Simulation summary

Task: estimate the r2SCAN+rVV10 result for CdAu$_{2}$Br$_{4}$ (cadmium gold bromide) (I$\bar{4}$2m).
Answer: E$_{f}$ -0.3 eV/atom

Q: What does r²SCAN give for Fe$_{2}$Ga intermetallic (P6$_{3}$/mmc)?
A: The E$_{f}$ is 0.0 eV/atom.

Task: estimate the OFR2 result for orthorhombic heptachromium tricarbide.
Answer: E$_{f}$ -0.1 eV/atom
When it is measured, the formation enthalpy is -149.2 kJ/mol (298 K, adiabatic oxygen combustion calorimetry).

Task: estimate the PBE0 result for a nearest-neighbor In$_\text{Hf}$–F$_\text{O}$ pair in baddeleyite-type hafnium dioxide.
Answer: E$_{b}$ (positive if bound) for F$_\text{O}^{+}$ + In$_\text{Hf}^{0}$ → (F$_\text{O}$-In$_\text{Hf}$)$^{+}$ 0.31 eV, E$_{b}$ (positive if bound) for F$_\text{O}^{+}$ + In$_\text{Hf}^{-}$ → (F$_\text{O}$-In$_\text{Hf}$)$^{0}$ 0.55 eV and E$_{b}$ (positive if bound) for F$_\text{O}^{-}$ + In$_\text{Hf}^{-}$ → (F$_\text{O}$-In$_\text{Hf}$)$^{2-}$ 1.27 eV

Task: estimate the r2SCAN+rVV10 result for Cs2Ge2S5 (C2/c).
Answer: average volume per atom 31 Å3/atom
Experiment gives it a volume of 31.46 Å³/atom (294 K, diffraction).

Q: What does r²SCAN give for CaMg$_{3}$In$_{9}$ intermetallic (C2/m)?
A: The interband contribution to ε$_{2}$ at 3 eV is 7.1 and the interband contribution to ε$_{2}$ at 5 eV is 1.5.

Task: estimate the r²SCAN result for a (010) slab of CdCu$_{2}$GeS$_{2}$Se$_{2}$ (Pmn2$_{1}$).
Answer: VBM depth below vacuum 5.2 eV

Q: What does r2SCAN+D3(BJ) give for a (001) slab of Cu$_{3}$Nb$_{2}$O$_{8}$ (copper niobium oxide) (P$\bar{1}$) (11.5 Å thick film) (remark: not the ground state)?
A: The surface EA is 6.7 eV.

Q: What does r²SCAN give for CaMg$_{3}$Au$_{2}$ intermetallic (Pmc2$_{1}$)?
A: The spectral width of the hyperbolic regime is 0.00 eV and the mean ε2 over 800–2500 nm (interband only, no Drude term) is 37.

Task: estimate the r²SCAN result for neptunium monocarbide (R$\bar{3}$m).
Answer: Np–C nearest-neighbor distance 2.52 Å

Task: estimate the r²SCAN result for MgPd2Cu (P4/mmm).
Answer: incompressibility 136 GPa

Q: What does HSE give for Ni5AgSn2 (Amm2)?
A: The calculated band gap E$_{g}$ is 0.0 eV.

Task: estimate the HSE result for a nearest-neighbor H$_\text{i}$–Nb$_\text{W}$ pair in tungstenite (tungsten disulphide) (P6$_{3}$/mmc).
Answer: net spin magnetic moment m$_{s}$ at defect charge 0 0 μB

Task: estimate the r²SCAN result for AlGaOs$_{2}$RuSi$_{3}$ (P$\bar{1}$).
Answer: magnetic moment 0.0 μ_B/atom

Q: What does r²SCAN give for Mg$_{2}$PaN$_{3}$ (magnesium protactinium nitride) (Immm)?
A: The m$_{h}$* (∥ a) is 0.49 m0, the hole effective mass along c is 0.59 m0 and the hole effective mass along b is 3.1 m0.

Task: estimate the r²SCAN result for barium yttrium oxide (Pnma).
Answer: mean on-site force constant Φ$_{ii}$ of Ba 121 N/m, mean on-site force constant Φ$_{ii}$ of Y 226 N/m and mean on-site force constant Φ$_{ii}$ of O 132 N/m

Task: estimate the B3LYP result for C14 Laves phase Fe$_{2}$Nb.
Answer: E$_{f}$ 0.0 eV/atom
Experiment gives it a formation enthalpy of -61.4 kJ/mol (C14).

Q: What does HSE give for H$_{2}$Rb$_{2}$Se (C2/c)?
A: The calculated band gap E$_{g}$ is 4.1 eV.

Task: estimate the r2SCAN+U result for Ag2NiPdF6 (P-1).
Answer: incompressibility 58 GPa

Task: estimate the r2SCAN+U result for SrTi11O20 (P-1).
Answer: elastic constant C$_{11}$ 206 GPa, elastic constant C$_{12}$ 88.5 GPa, elastic constant C$_{13}$ 122 GPa, elastic constant C$_{22}$ 285 GPa, elastic constant C$_{23}$ 106 GPa and elastic constant C$_{33}$ 255 GPa

Task: estimate the r²SCAN result for SrAuScS$_{3}$ (strontium gold scandium sulfide) (P2$_{1}$/m) (absolute temperature 600 K) (remark: metallic, and in good metals electrons carry most of the heat; the lattice part leaves out scattering by electrons, so may be too high).
Answer: κ$_{L}$,a 0.61 W/m-K, phonon thermal conductivity along b 2.1 W/m-K and lattice thermal conductivity along the c axis 0.50 W/m-K

Q: What does r²SCAN give for MgRhSi$_{3}$ (magnesium rhodium silicide) (Imm2)?
A: The Fermi-level density of states is 0.23 per eV per atom.

Task: estimate the r²SCAN result for Ta$_{3}$VB$_{8}$ (tantalum vanadium boride) (P6/mmm).
Answer: partial DOS of Ta 5d states at E$_{F}$ per eV and Ta atom 0.58, partial DOS of V 3d states at E$_{F}$ per eV and V atom 1.29 and partial DOS of B 2p states at E$_{F}$ per eV and B atom 0.11

Task: estimate the HSE result for La$_{2}$NiCoO$_{6}$ (lanthanum nickel cobalt oxide) (P2$_{1}$/c).
Answer: magnitude of the largest Ni magnetic moment within atomic spheres 1.59 μB and magnitude of the largest Co magnetic moment within atomic spheres 1.34 μB

Q: What does r²SCAN give for C$_{2}$NO$_{3}$Ti$_{6}$ (C2/m)?
A: The Fermi-level density of states is 0.43 per eV per atom.

Task: estimate the r2SCAN+rVV10 result for Rb$_{2}$TlNpBr$_{6}$ (rubidium thallium neptunium bromide) (P2$_{1}$/c).
Answer: magnetic moment 0.4 μ_B/atom

Task: estimate the r²SCAN result for octalithium stannate (R$\bar{3}$).
Answer: static k value 11

Task: estimate the r2SCAN with HSE06 band edges result for N$_\text{i}$ in LiBeN (lithium beryllium nitride) (P2$_{1}$/c).
Answer: E$_{ZPL}$ (hole capture, initial charge -1) 2.00 eV, lattice relaxation energy for hole capture by the -1 charge state 0.87 eV, average phonon energy for hole capture in charge state -1 82 meV, lower bound on the HR factor for hole capture at charge -1 10.6, classical hole capture barrier (q = -1) 0.37 eV and emission maximum assuming radiative hole capture by a center of charge -1 1.14 eV

Q: What does r2SCAN+D3(BJ)-ATM give for Cu2HgSnSe3Te (Cm)?
A: The E$_{f}$ is -0.3 eV/atom.

Task: estimate the r²SCAN result for Ba4HfRu3O12 (R-3m).
Answer: Ru–O nearest-neighbor distance 1.99 Å, Hf–O nearest-neighbor distance 2.07 Å and Ba–O nearest-neighbor distance 2.82 Å

Q: What does r2SCAN+rVV10 give for Rb3TlCe3Se8 (R-3m)?
A: The partial DOS of Tl 6s states at E$_{F}$ per eV and Tl atom is 0.31, the partial DOS of Tl 6p states at E$_{F}$ per eV and Tl atom is 0.012, the partial DOS of Ce 5d states at E$_{F}$ per eV and Ce atom is 0.073, the partial DOS of Ce 4f states at E$_{F}$ per eV and Ce atom is 5.17 and the partial DOS of Se 4p states at E$_{F}$ per eV and Se atom is 0.051.

Q: What does r²SCAN give for As$_{4}$SbSn$_{3}$ (Cmmm)?
A: The E$_{f}$ is 0.0 eV/atom.